Simulation summary

According to r²SCAN, quasi-harmonic to first order, LiCa3Al6O12 [Cmm2] has an average linear CTE at room temperature (r2SCAN) of 4.4 ppm/K, a linear thermal expansivity α averaged from 300 K to 1000 K using the r2SCAN meta-GGA of 6.4 ppm/K, a r2SCAN Grüneisen parameter γ at room temperature of 0.34 and a constant-volume thermal pressure coefficient at room temperature from the r2SCAN functional of 0.58 MPa/K. At the r²SCAN, quasi-harmonic to first order level, LaHf3N4 [R-3m] shows an average linear CTE at room temperature (r2SCAN) of 6.8 ppm/K, a linear thermal expansivity α averaged from 300 K to 1000 K using the r2SCAN meta-GGA of 7.83 ppm/K, a r2SCAN Grüneisen parameter γ at room temperature of 1.70 and a constant-volume thermal pressure coefficient at room temperature from the r2SCAN functional of 4.44 MPa/K. At the r²SCAN, quasi-harmonic to first order level, Fe5Ga3Ge2 [Cmcm] shows an average linear CTE at room temperature (r2SCAN) of 14.4 ppm/K, a linear thermal expansivity α averaged from 300 K to 1000 K using the r2SCAN meta-GGA of 15.0 ppm/K, a r2SCAN Grüneisen parameter γ at room temperature of 1.81 and a constant-volume thermal pressure coefficient at room temperature from the r2SCAN functional of 5.12 MPa/K. According to r²SCAN, quasi-harmonic to first order, CaPtO3 [R-3] has an average linear CTE at room temperature (r2SCAN) of 5.4 ppm/K, a linear thermal expansivity α averaged from 300 K to 1000 K using the r2SCAN meta-GGA of 6.7 ppm/K, a r2SCAN Grüneisen parameter γ at room temperature of 0.93 and a constant-volume thermal pressure coefficient at room temperature from the r2SCAN functional of 2.31 MPa/K. Experiment gives CaPtO3 (Cmcm) a Grüneisen parameter of 1.16 (291 K, expansion and compression by neutron powder diffraction).